First-principles data

PBEsol+DMFT gives tetragonal RuTiAl (I4mm) ([110], [001] shear strain component = +6.75%) an electronic heat capacity coefficient of 15.666 mJ/(mol K²).
PBEsol+DMFT gives a (001)-oriented film of Y₂CoAl₄Ge₂ (~10 Å thick, indexed on the ordered crystal's axes, outermost Y replaced by Sc) an electronic heat capacity coefficient of 17.442 mJ/(mol K²).
r2SCAN+rVV10 gives monoclinic Mg(H₂SO₄)₂(HSO₄)₂ (P2₁/c) a CV at 50 K of 78 J/(mol K), a CV at 100 K of 157 J/(mol K), a CV at 200 K of 267 J/(mol K), a CV at 298 K of 351 J/(mol K), a CV at 600 K of 505 J/(mol K) and a CV at 1000 K of 586 J/(mol K).
r²SCAN gives monoclinic BaBiBO₄ (barium bismuth oxyborate) (P2₁/m) a vibrational entropy at 50 K of 21.0 J/(mol K), a vibrational entropy at 100 K of 53.9 J/(mol K), a vibrational entropy at 200 K of 109.9 J/(mol K), a vibrational entropy at 298 K of 155.4 J/(mol K), a vibrational entropy at 600 K of 255.5 J/(mol K) and a vibrational entropy at 1000 K of 339.5 J/(mol K).
r2SCAN+rVV10 predicts that orthorhombic PbAc₃Te₂ (Immm) has an energy above the convex hull of 0.0 meV atom⁻¹, a cohesive energy of 4.79 eV per atom, an electronic DOS g(EF) of 0.34 per eV per atom, an unrenormalized Sommerfeld coefficient γ0 of 4.80 mJ/(mol K²), a density of 8.20 g/cc and a spin-orbit-corrected formation energy per atom of -1.527 eV per atom.
r²SCAN gives tetragonal YCoGa₅ (P4/mmm) an energy above the convex hull of 0.0 meV atom⁻¹, a cohesive energy of 3.74 eV per atom, an electronic DOS g(EF) of 0.26 per eV per atom, an unrenormalized Sommerfeld coefficient γ0 of 4.34 mJ/(mol K²) and a density of 6.96 g/cc. Experimentally, YCoGa5 (P4/mmm) has a Sommerfeld coefficient of 6.643 mJ/(mol K²) (from the heat capacity, on a single crystal).
PBEsol+DMFT predicts that cubic Laves phase ScNi₂ (-2% uniaxial strain parallel to [001]) has an electronic heat capacity coefficient of 4.779 mJ/(mol K²).
r²SCAN gives tetragonal Ta₄NiP (P4/mcc) a CV at 50 K of 39.6 J/(mol K), a CV at 100 K of 89.4 J/(mol K), a CV at 200 K of 127.2 J/(mol K), a CV at 298 K of 138.6 J/(mol K), a CV at 600 K of 147.0 J/(mol K) and a CV at 1000 K of 148.8 J/(mol K).
r²SCAN gives SrYIn (P4/nmm) an energy above the convex hull of 47 meV atom⁻¹, a cohesive energy of 3.21 eV per atom, an electronic DOS g(EF) of 0.46 per eV per atom, an unrenormalized Sommerfeld coefficient γ0 of 3.24 mJ/(mol K²) and a density of 4.47 g/cc.
r²SCAN predicts that RbMg4Tl5 (P4/mmm) has an energy above the convex hull of 23 meV atom⁻¹, a cohesive energy of 1.87 eV per atom, an electronic DOS g(EF) of 0.34 per eV per atom, an unrenormalized Sommerfeld coefficient γ0 of 8.0 mJ/(mol K²), a density of 7.49 g/cc and a spin-orbit-corrected formation energy per atom of -0.102 eV per atom.
PBEsol+DMFT predicts that RuNiCo4 (C2/m) (on the lattice of RuIrCo4) has an electronic heat capacity coefficient of 164.22 mJ/(mol K²).
r²SCAN predicts that MgCoZn2 (I4/mmm) has an energy above the convex hull of 107 meV atom⁻¹, a cohesive energy of 2.36 eV per atom, an electronic DOS g(EF) of 0.25 per eV per atom, an unrenormalized Sommerfeld coefficient γ0 of 2.32 mJ/(mol K²) and a density of 6.46 g/cc.